Calculated properties

We ran r²SCAN on AgAl3As2Se2 (P-4m2) (evaluated at temperature T = 600 K) and found that its frequency below which heat is carried (50%) is 84 cm-1 and its frequency below which heat is carried (90%) is 345 cm-1.

We ran r²SCAN on BaY2CuO5 (Pnma) (at 600 K) and found that its frequency below which heat is carried in 100 nm grains (50%) is 62 cm-1 and its frequency below which heat is carried in 100 nm grains (90%) is 255 cm-1.

We ran r2SCAN+U+rVV10 on TlBiMnBr6 (P-31c) and found that its energy above hull is 32 meV/atom, its density is 5.07 g/cm³ and its formation energy with spin-orbit coupling is -0.917 eV/atom.

When NiSn2F6 (P-3) is calculated with r2SCAN+U+rVV10, the rms displacement along one axis at 298 K (Ni) is 0.110 Å, the rms displacement along one axis at 298 K (Sn) is 0.132 Å and the rms displacement along one axis at 298 K (F) is 0.135 Å.

We ran r²SCAN on Cu2BeGeS4 (I-4) (temperature: 300) and found that its lattice thermal conductivity in its best direction at 300 K by the Boltzmann equation in r2SCAN is 8.32 W/(m K), its mean lattice thermal conductivity with one isotope of each element at 300 K by the Boltzmann equation in r2SCAN is 8.39 W/(m K), its share of the heat-carrying phonons' scattering that is by four-phonon collisions at 300 K by the Boltzmann equation in r2SCAN is 11.4 %, its free path beyond which half of the heat is carried at 300 K by the Boltzmann equation in r2SCAN is 161.0 nm, its lattice thermal conductivity along a at 300 K by the Boltzmann equation in r2SCAN is 8.32 W/(m K) and its lattice thermal conductivity along b at 300 K by the Boltzmann equation in r2SCAN is 8.32 W/(m K).

We ran r²SCAN on Ta4WMn5 (P4/mmm) and found that its states at Fermi level with spin-orbit coupling is 0.27 per eV per atom and its cohesive energy with spin-orbit coupling is 5.44 eV/atom.

We ran r2SCAN with HSE06 band edges on Si incorporated on the Al sublattice in K2LiAlP2 (Ibam) and found that its transition level above valence band (+1/0) is 2.21 eV, its transition level below conduction band (+1/0) is 0.43 eV, its transition level above valence band (0/-1) is 2.45 eV and its transition level below conduction band (0/-1) is 0.20 eV.

When InBr (Cmcm) is calculated with r2SCAN+D3, the volume is 31.4 Å³ per atom. Experimentally, InBr (Cmcm) has a volume of 32.67 Å³/atom (diffraction).

We ran r2SCAN+U+rVV10 on BeCoI4 (I-4) and found that its distance to the next valence band of its spin is 0.04 eV.

When the (210) surface of TaNiP (Pnma) (no spin) is calculated with r²SCAN, the surface energy is 1.72 J/m².

When C16H15N5O (P-1) is calculated with r2SCAN+rVV10, the electron effective mass is 19.00 electron masses.

When As4Te4SeS (P2/m) is calculated with LDA (remark: doubtful), the hole mass (harmonic mean over directions) is 0.224 m_e.

We ran r²SCAN on Y2NiRuZn (Imm2) and found that its permittivity at 633 nm (ε1) is 3.2 and its permittivity at 633 nm (ε2) is 18.

When O3-type NaCoO2 (ε_biax = +1% in the (0001) plane) is calculated with r²SCAN, the volume is 9.4 Å³ per atom.

When FeAl3N4(21-30) surface (P6_3mc) is calculated with r²SCAN, the surface energy is 2.20 J/m².

We ran r2SCAN+U on SmNiO3 (Pnma) and found that its density is 7.79 g/cm³.

When Al2Sn2Se3S (Fmm2) (-1.5% [010] uniaxial strain) is calculated with OFR2, the density of states within about 0.2 eV of the Fermi level is 0.255 states/eV per atom, the energy relative to the unstrained cell is 0.789 meV/atom and the uniaxial stress, positive in tension is -0.402 GPa.

When hcp Xe is calculated with r2SCAN+rVV10, the electrons per atom (filled shells, Xe 5p) is 6.0 and the band centre from the valence band top (filled shells, Xe 5p) is -0.75 eV.

When ScIn3Te6 (R3) is calculated with r2SCAN+D3(BJ) (remark: doubtful: the gap is so narrow that the bands may be inverted), the hole mass (harmonic mean over directions) is 0.549 m_e.

When C4H6S3 (P2_1/c) is calculated with r2SCAN+rVV10, the nearest neighbours (C–H) is 1.09 Å and the nearest neighbours (C–S) is 1.67 Å.

We ran r²SCAN on BaMg4Ga2 (Cmmm) and found that its elastic constant (C11) is 79.8 GPa, its elastic constant (C12) is 29.5 GPa, its elastic constant (C13) is 15.5 GPa, its elastic constant (C22) is 53.2 GPa, its elastic constant (C23) is 30.1 GPa and its elastic constant (C33) is 79.1 GPa.

When Ni8Ge (I4/mmm) is calculated with r²SCAN, the nearest neighbours (Ni–Ni) is 2.44 Å and the nearest neighbours (Ni–Ge) is 2.49 Å.

When Mg2Cd3S5 (Imm2) is calculated with PBEsol, the lowest optical phonon at the zone centre (negative if imaginary) is 42.27 cm⁻¹, the mean electronic relative permittivity is 5.293 and the long-wavelength refractive index (mean over directions) is 2.301.

When CsMgIrCl6 (P312) is calculated with PBEsol, the calculated band gap is 2.20 eV.